Q: What does r2SCAN give for the ThCo2Sn2 (001) surface (P4/nmm, #129) (a half layer of Sn termination above Co)?
A: The direction-averaged surface stress (tensile positive) is -4.7 N/m.

Q: What does r2SCAN shifted to the HSE06 gap give for Rb2CaPuO6 (Fm-3m, #225)?
A: The α at 589 nm (direct transitions only) is 0.00 per μm and the ideal solar conversion efficiency of a 0.5 micron thick PV cell without phonon-assisted absorption is 4.0 %.

Task: estimate the r2SCAN result for MgZrSe2 (P6_3/mmc, #194).
Answer: K0 90 GPa

Q: What does r2SCAN give for a dilute Sr atom occupying a W lattice site in orthorhombic W2C?
A: The dissolution energy at saturation is 3.69 eV and the ΔV is 10.9 Å³ per solute atom.

Task: estimate the r2SCAN result for PbBi2MgO6 (R3, #146).
Answer: effective mass of conduction electrons within the a–b plane 4.6 m_e and electron effective mass along c 1.9 m_e

Q: What does r2SCAN give for SrYRh2Zn (Imm2, #44)?
A: The shear modulus G is 30.6 GPa, the Young's modulus is 82.2 GPa, the transverse contraction ratio is 0.34, the density is 7.09 g cm⁻³, the B is 85.8 GPa and the A^U is 0.58.

Q: What does r2SCAN give for SrMgPt (Pnma, #62)?
A: The EFG Vzz (Sr) is 3.23 ×10²¹ V/m², the EFG asymmetry (Sr) is 0.27, the modulus of the strontium nuclear quadrupole coupling e²Qq/h is 23.9 MHz, the max. NQR freq. (Sr) is 3.95 MHz and the EFG Vzz (Mg) is 0.08 ×10²¹ V/m².

Task: estimate the HSEsol result for pyrope (Mg3Al2Si3O12).
Answer: a-axis length 11.375 Å
In experiments on it, a = 11.459 Å (298 K, X-ray powder diffraction at 25 °C).